First-principles data

HSE06 gives As2 Se3 (space group No. 12) a calculated bandgap of 1.06 eV. As measured, As2 Se3 (amorphous) has an optical gap of 1.7 eV (optical absorption edge).

vdW-DF2 gives Sc5GaN6 (space group C2/m) (+1.5% shear strain between [001] and [010]) a calculated bandgap of 0.40 eV.

GGA-PBEsol gives Al3 Hf4 Pb1 (space group No. 25) a calculated bandgap of 0.00 eV.

GW (G0W0 from PBE) predicts that rock salt NaCl (space group No. 225) (P = 4 GPa) has a calculated bandgap of 8.56 eV. When NaCl (Fm-3m) at ambient pressure is measured, the band gap is 8.8 eV (single crystal, approximate, from Wannier-Mott exciton series limit).

LDA (VWN) gives TiAlCu2 (space group P4mm) a calculated bandgap of 0.00 eV.

r²SCAN+rVV10 gives Cl2 O4 Zn5 (space group No. 115) a calculated bandgap of 1.64 eV.

r²SCAN+rVV10 gives Ag1 Cu1 Se1 (space group No. 129) a calculated bandgap of 0.00 eV.

r²SCANh gives Nb1 S4 Tl3 (space group No. 217) a calculated bandgap of 3.30 eV. Measurements on Nb1 S4 Tl3 (I-43m) find a band gap of 2.58 eV.

MS2 gives zinc blende BeS (space group No. 216) (under uniaxial strain of +3% in the [111] direction) a calculated bandgap of 3.58 eV. In the lab, unstrained BeS (F-43m) shows a band gap of 5.5 eV.

HSE06 predicts that TlSe-type TlInS2 (space group I4/mcm) has a calculated bandgap of 1.49 eV. As measured, TlInS2 (C2/c) has a band gap of 2.2 eV (indirect).

PBE0@PBE predicts that C2 Ca1 Cd1 O6 (space group No. 148) has a calculated bandgap of 6.32 eV.

rev-vdW-DF2 gives Cd1 Hg1 I4 (space group No. 115) a calculated bandgap of 1.33 eV.

r²SCAN predicts that the (110) surface of TaTiRu2 (space group P4/mmm) (8.8 Å film) has a calculated bandgap of 0.00 eV.

GGA-PBE gives CaRu2P2 (space group I4/mmm) (on the lattice of CaNi2P2) a calculated bandgap of 0.00 eV.

PBE0 predicts that zinc-blende AlP (space group F-43m) (-1% biaxial strain in the (001) plane) has a calculated bandgap of 2.99 eV. In the lab, unstrained AlP (F-43m) shows a band gap of 2.45 eV (300 K, indirect).

BLYP gives rock-salt LaP (space group Fm-3m) (remark: doubtful: so small a gap may close between the k-points) a calculated bandgap of 0.03 eV.

r²SCAN+U predicts that Li2 O13 V5 (space group No. 1) has a calculated bandgap of 1.36 eV.

HSE06 gives LuSF (space group Pnma) a calculated bandgap of 3.79 eV.

optB88-vdW gives Al2 Cu1 Ru3 (space group No. 164) (in the NbRu₃Al₂ lattice) a calculated bandgap of 0.00 eV.

GGA-PBE gives Ag2 Cl6 Pt1 (space group No. 225) (in the K₂PtCl₆ lattice) a calculated bandgap of 1.65 eV.

HSE06 gives Li1 O3 Sb1 (space group No. 12) a calculated bandgap of 4.85 eV.

HSE06 gives double perovskite Cs₂KBiCl₆ a calculated bandgap of 4.99 eV. As measured, it has an optical gap of 3.35 eV (powder, diffuse reflectance).

HSE06 predicts that Ag1 Cd3 Lu1 Te5 (space group No. 156) has a calculated bandgap of 1.53 eV.

PBE0@PBE gives Ga1 N1 (space group No. 187) a calculated bandgap of 3.14 eV. When Ga1 N1 (wurtzite, P63mc) is measured, the band gap is 3.42 eV.